Calculated properties

| Crystal | Symmetry | System | Theory | Remark | Result | experiment |
|---|---|---|---|---|---|---|
| Mg2Hg | Pnma | - | r2SCAN | - | ρ 6.64 g/cc; energy above the convex hull of competing phases -12 meV atom⁻¹; E_coh 1.52 eV per atom; N(E_F) 0.34 per eV per atom | - |
| CsYTe3O8 | #148 | - | HSE06 | - | formation energy -1.71 eV per atom | - |
| Cu3(PO4)F3 | #146 | - | r2SCAN+U | - | average Bader charge of Cu 1.35 e; average Bader charge of P 3.85 e; average Bader charge of O -1.44 e; average Bader charge of F -0.71 e | - |
| ScNi8 | I4/mmm | - | r2SCAN | - | d_NN(Ni–Ni) 2.42 angstrom; nearest-neighbour Sc–Ni distance 2.57 angstrom | - |
| Ti2NbHgB4 | P-6m2 | - | PBEsol | - | formation energy -0.80 eV per atom | - |
| Mg4Ru2GeSi | P-6m2 | - | r2SCAN | metallic, and in good metals electrons carry most of the heat | bulk modulus divided by modulus of rigidity 1.89; speed of longitudinal sound waves 5.88 km/s; transverse wave speed c_T 3.28 km/s; Debye-averaged speed of sound 3.65 km/s; Debye temperature θ_D 421 K; κ_ph,min 1.0 W/m-K | - |
| gallium monotelluride (GaTe) | #160 | for T = 600 K | r2SCAN+rVV10 | - | median group velocity v_g of the heat carriers in the most thermally resistive direction 0.91 km/s; median phonon lifetime (heat-carrying modes, minimum-κ direction) 41 ps | - |
| TiAl(101)/LiCl(110) (rock salt type) interface | - | - | r2SCAN+rVV10 with HSE06 band edges | - | φ_Bn 2.80 eV | - |
| tetragonal sodium tetrathiophosphate | #114 | - | r2SCAN | - | static ε_r 9.6 | - |
| Ti2WMn3 | P4/mmm | - | LDA | - | N(E) within ~0.2 eV of E_F 0.800 states/eV per atom; maximum local spin moment 0.001 Bohr magnetons | - |
| lanthanum platinum copper germanide (LaPtCuGe2) | #119 | - | r2SCAN | - | volume per atom 18.9 Å³ per atom | - |
| HgCr2O4 | I41/amd | -2% biaxial strain in the (100) plane | r2SCAN | - | volume per atom 11.5 Å³ per atom | unstrained HgCr2O4 (Fd-3m): volume = 11.53 Å³/atom (293 K, diffraction) |
| indium aluminum antimonide (InAlSb2) | #122 | Sb 3d core electrons, reference: antimony, in space group 166 | r2SCAN | - | E_B measured from E_VBM 527.42 eV; XPS binding energy shift -0.78 eV; initial-state contribution to the core-level shift -1.22 eV; relaxation contribution to the binding energy shift 0.44 eV | - |
| HfSiS | #129 | - | r2SCAN | - | ρ 7.96 g/cc; energy above the convex hull of competing phases -78 meV atom⁻¹; E_coh 5.95 eV per atom; N(E_F) 0.12 per eV per atom | - |
| Ti-Nb-Rh compound Ti3Nb2Rh2 | #139 | - | r2SCAN | - | CIELAB lightness L* 80; CIELAB a* 6; CIELAB b* 6; C* value in CIELAB color space 9 | - |
| NaTl2In3Cl6 | C2/m | - | r2SCAN+rVV10 shifted to the HSE06 gap | - | calculated blueshift of the absorption onset from the bandgap 0.27 eV; direct absorption edge (α = 10 μm⁻¹) 2.81 eV; optical absorption coefficient for vertical transitions at a wavelength of 589 nm 0.00 per μm; ideal PCE at 0.5 μm absorber thickness (direct transitions only) 13.5 % | - |
| K2Sr3Si3O10 | #15 | - | r2SCAN shifted to the HSE06 gap | - | n(0) 1.65; optical permittivity ε_opt 2.71; index of refraction n for 589 nm light 1.66; double refraction at long wavelengths 0.003; birefringence Δn at 589 nm 0.003; Abbe's number 66 | - |
| TiTa3Mn8 | P3m1 | - | r2SCAN | - | electronic density of states at the Fermi level N(E_F) 0.74 per eV per atom | - |
| Sr4Nb2O9 | P63/m | holes | r2SCAN + spin-orbit coupling | The holes are so heavy that they may hop rather than move in bands, which the calculation assumes | 300 K Seebeck coefficient when doped to 1e+18 carriers per cubic centimeter 755 μV/K; 300 K Seebeck coefficient when doped to 1e+19 carriers per cubic centimeter 557 μV/K; 300 K Seebeck coefficient when doped to 1e+20 carriers per cubic centimeter 358 μV/K; 300 K Seebeck coefficient when doped to 1e+21 carriers per cubic centimeter 161 μV/K | - |
| sodium manganese chromium oxide (Na3MnCr2O6) | #12 | - | r2SCAN+U | - | net spin moment 0.00 μB per atom | - |
| yttrium gold silicide (YAuSi) | #189 | - | Meep, on r2SCAN | - | WGP ER (λ = 248 nm) 24.2 dB; wire-grid transmission for the passed polarisation at 248 nm 45 % | - |
| copper niobium molybdenum oxide (CuNbMoO6) | #8 | - | r2SCAN | - | ρ 5.30 g/cc; energy above the convex hull of competing phases 54 meV atom⁻¹; E_coh 5.75 eV per atom | - |
| NiGeF6 | R-3 | - | r2SCAN+U | - | Ni root mean square displacement (1D RMSD) at 0 K 0.040 angstrom; Ge root mean square displacement (1D RMSD) at 0 K 0.035 angstrom; F root mean square displacement (1D RMSD) at 0 K 0.060 angstrom | - |
| cesium sodium lanthanum chloride (Cs2NaLaCl6) | #12 | - | r2SCAN+rVV10 | - | convex hull distance ΔE_hull 16 meV atom⁻¹; E_coh 4.01 eV per atom; ρ 3.30 g/cc | Cs2NaLaCl6 (elpasolite, Fm-3m): density = 3.26 g/cm³ (single crystal, Ce-doped) |